{"formula": "LiFeO6Cl", "sg": "P312", "xc": "DFT-r2SCAN", "enthalpy of formation [eV/atom]": -0.48}
{"formula": "KFr4F5", "sg": "No. 87", "xc": "DFT-r2SCAN", "enthalpy of formation [eV/atom]": -2.77}
{"formula": "monoclinic HfO2", "xc": "MACE-MPA-0 (a learned potential that was trained on PBE), at its own relaxed structure and not DFT's", "enthalpy of formation [eV/atom]": -3.50, "measured": "formation enthalpy = -1144.7 kJ/mol, or -3.9547 eV/atom (monoclinic, 298 K)"}
{"formula": "Ga2Cu2SeTe3", "sg": "No. 38", "xc": "DFT-PBEsol", "remark": "doubtful: it relaxed to a cell whose proportions differ from the given one's by over 8%", "enthalpy of formation [eV/atom]": -0.24}
{"formula": "GaAgSeS", "sg": "No. 24", "xc": "DFT-r2SCAN", "enthalpy of formation [eV/atom]": -0.58}
{"formula": "GaAg2TlF6", "sg": "No. 148", "xc": "DFT-r2SCAN", "enthalpy of formation [eV/atom]": -2.04}
{"formula": "CdSnSeTe", "sg": "No. 186", "xc": "MACE-MPA-0 (machine-learned potential)", "remark": "doubtful: it includes the strain energy of another functional's geometry", "enthalpy of formation [eV/atom]": -0.33}
{"formula": "C12H12NaO12Sm", "sg": "No. 20", "xc": "r²SCAN+rVV10", "enthalpy of formation [eV/atom]": -0.98}
{"formula": "ScLiI4", "sg": "No. 12", "xc": "r²SCAN+rVV10", "enthalpy of formation [eV/atom]": -1.40}
{"formula": "D03 GaFe3", "xc": "vdW-DF-cx", "enthalpy of formation [eV/atom]": -0.11}
{"formula": "CoCaP4O12", "sg": "No. 15", "xc": "r²SCAN+U", "enthalpy of formation [eV/atom]": -2.53}
{"formula": "Mo2BaO7", "sg": "No. 2", "case": "spin polarization neglected", "xc": "DFT-r2SCAN", "enthalpy of formation [eV/atom]": -2.47}
{"formula": "LaMo2O7F", "sg": "P2/c", "xc": "DFT-r2SCAN", "enthalpy of formation [eV/atom]": -2.68}
{"formula": "C8H7KS2", "sg": "No. 14", "xc": "r²SCAN+rVV10", "enthalpy of formation [eV/atom]": -0.13}
{"formula": "Rh4Sr2B3", "sg": "No. 5", "xc": "DFT-r2SCAN", "enthalpy of formation [eV/atom]": -0.53}
{"formula": "Al4Zn8Ag3TlTe16", "sg": "No. 115", "xc": "HSEsol", "enthalpy of formation [eV/atom]": -0.47}
{"formula": "MnPtTe4", "sg": "No. 10", "xc": "rVV10", "remark": "not the ground state", "enthalpy of formation [eV/atom]": -0.23}
{"formula": "Mn3WP6O24", "sg": "No. 146", "xc": "r²SCAN+U", "enthalpy of formation [eV/atom]": -2.23}
{"formula": "Mo5Ge3", "sg": "I4/mcm", "xc": "DFT-r2SCAN", "enthalpy of formation [eV/atom]": -0.10}
{"formula": "Sc4CP2", "sg": "Pbam", "xc": "DFT-r2SCAN", "enthalpy of formation [eV/atom]": -1.23}
{"formula": "Bi2Ba2O2S3", "sg": "No. 12", "xc": "DFT-PBEsol", "enthalpy of formation [eV/atom]": -1.59}
{"formula": "BaSb2", "sg": "P21/m", "xc": "r²SCAN+rVV10", "enthalpy of formation [eV/atom]": -0.90}
{"formula": "MgGa2GeO6", "sg": "P2/c", "xc": "DFT-r2SCAN", "enthalpy of formation [eV/atom]": -2.16}
{"formula": "LuNi", "sg": "Pnma", "xc": "MS2", "enthalpy of formation [eV/atom]": -0.40, "measured": "formation enthalpy = -94.59 kJ/mol (powder, high-temperature direct synthesis calorimetry)"}